Task: estimate the r²SCAN shifted to the HSE06 gap result for α-NaFeO2-type SrHfN2 in R-3m.
Answer: index of refraction at 589 nm for light polarized perpendicular to the c-axis 3.40 and refractive index along the c axis at 589 nm 3.29

Task: estimate the r2SCAN result for orthorhombic In7Cu2La3 in Cmmm.
Answer: ρλ product along the least favorable axis 55.5 ×10⁻¹⁶ Ω m²

Task: estimate the r2SCAN result for hexagonal Ga2Yb in P6/mmm.
Answer: electronic DOS at the Fermi energy 0.67 per eV per atom

Task: estimate the r2SCAN result for YCu2Si2 in I4/mmm.
Answer: modulus of rigidity (G) 79.6 GPa, Young's modulus E 197 GPa, Poisson's ratio 0.24, ρ 5.80 g/cm³, bulk modulus B 125 GPa and universal anisotropy 0.17

Task: estimate the PBE+D3 result for Ba(IO3)2·H2O in C2/c.
Answer: length of lattice vector a 13.282 angstrom, cell parameter along the b axis 8.031 angstrom, unit cell dimension c 9.002 angstrom and β 131.25 °
In experiments on Ba(IO3)2·H2O (C2/c), b = 7.981 Å (single crystal, 295 K, single-crystal X-ray diffraction, on the paper's own axes).

Task: estimate the r²SCAN+rVV10 result for monoclinic TaCuBaSe4 in P21/m.
Answer: m*_DOS (electrons) 2.8 mₑ, CB effective density of states at 300 K 1.2e+20 cm⁻³, energy separation between the two lowest conduction bands 0.01 eV, hole effective mass 0.97 mₑ, hole DOS mass mdh 1.3 mₑ and NV (300 K) 3.8e+19 cm⁻³

Task: estimate the r2SCAN result for tetragonal ZnMgLaCa in P4mm.
Answer: elastic modulus c11 45.1 GPa, elastic modulus c12 25.9 GPa, elastic modulus c13 30.2 GPa, elastic modulus c33 38.3 GPa, elastic modulus c44 28.0 GPa and elastic modulus c66 28.7 GPa

Task: estimate the r2SCAN result for trigonal PdNi2Sb6 in P-31m.
Answer: C_abs/V of a small sphere in water (400–700 nm) 9.9 μm²/μm³ and C_abs/V of a small sphere in water (700–1350 nm) 3.1 μm²/μm³